DFT results

Task: estimate the GW (G0W0@PBEsol) result for β-cristobalite SiO2 (I-42d) (+1.5% shear strain between [110] and [001]).
Answer: theoretical VBM–CBM gap 8.83 eV
In the lab, unstrained SiO2 (phase not stated) shows a band gap of 9.0 eV (300 K).

Task: estimate the r2SCAN meta-GGA result for CuPd (Pnma).
Answer: theoretical VBM–CBM gap 0.00 eV
In experiments on CuPd (Pm-3m), the band gap is 0 eV (metallic, no gap).

Q: What does HSE06+D3 give for defect chalcopyrite Ga2ZnSe4?
A: The theoretical VBM–CBM gap is 2.65 eV.
In the lab, it shows a band gap of 2.47 eV (powder, 295 K, diffuse reflectance).

Q: What does DFT (PBEsol) give for titanite-type CaGe2O5 (C2/c) (-3% uniaxial strain along [010])?
A: The theoretical VBM–CBM gap is 2.82 eV.

Task: estimate the HSE06 hybrid DFT result for Al3InZnAs4Se (Cm).
Answer: theoretical VBM–CBM gap 1.89 eV

Task: estimate the HISS result for Mo8Ta (110) (I4/mmm) (6.7 Å film).
Answer: theoretical VBM–CBM gap 0.00 eV

Q: What does HSE06 hybrid DFT give for Nb2Na5F13 (C2/m)?
A: The theoretical VBM–CBM gap is 2.19 eV.

Q: What does AM05 give for IrLa6O12 (R-3) (+2.4% uniaxial strain along [0001])?
A: The theoretical VBM–CBM gap is 0.54 eV.

Q: What does HSE06 hybrid DFT give for Sr2K4SiP4 (Cc)?
A: The theoretical VBM–CBM gap is 1.50 eV.

Q: What does HSE06 hybrid DFT give for C12H44N4O16P4 (P-1)?
A: The theoretical VBM–CBM gap is 7.75 eV.

Task: estimate the r2SCANh result for La2O2Te (I4/mmm).
Answer: theoretical VBM–CBM gap 2.96 eV

Task: estimate the DFT (PBEsol) result for Cu2NiCo (11-20) (P3m1) (7.4 Å film).
Answer: theoretical VBM–CBM gap 0.00 eV

Task: estimate the evGW0 result for chalcopyrite SnCdP2 (I-42d).
Answer: theoretical VBM–CBM gap 1.23 eV
Measurements on it find a band gap of 1.2 eV.

Task: estimate the evGW@r2SCAN result for SnInS3 (P-31m) (on the lattice of InGeS3).
Answer: theoretical VBM–CBM gap 1.48 eV

Task: estimate the DFT (PBEsol) result for a (100) film of FeIr2Rh (about 8 Å thick ({110} on the underlying tetragonal axes), with Co for the outermost Fe).
Answer: theoretical VBM–CBM gap 0.00 eV

Q: What does HSE06 hybrid DFT give for NbAlO4 (I-4m2)?
A: The theoretical VBM–CBM gap is 3.03 eV.

Task: estimate the r2SCAN meta-GGA result for fluorite-type Sn2Pt (-0.75% biaxial strain in the (111) plane).
Answer: theoretical VBM–CBM gap 0.00 eV

Q: What does LAK give for Ge7Se6Te (C2/m)?
A: The theoretical VBM–CBM gap is 0.19 eV.

Q: What does r2SCAN+rVV10 give for TiCuSn (P63mc)?
A: The theoretical VBM–CBM gap is 0.00 eV.

Q: What does HSE06 hybrid DFT give for YCuSrS3 (Cmcm)?
A: The theoretical VBM–CBM gap is 2.30 eV.

Task: estimate the HSE06 hybrid DFT result for CuTi3 (Fm-3m).
Answer: theoretical VBM–CBM gap 0.00 eV

Task: estimate the vdW-DF-C09 result for VMoSe4 (P-6m2).
Answer: theoretical VBM–CBM gap 0.00 eV

Task: estimate the DFT (PBEsol) result for Rb2MgCdF6 (Fm-3m) (+2% biaxial strain in the (001) plane).
Answer: theoretical VBM–CBM gap 4.88 eV

Task: estimate the HSE06 hybrid DFT result for GaAl(AsO4)2 (P21/m).
Answer: theoretical VBM–CBM gap 5.11 eV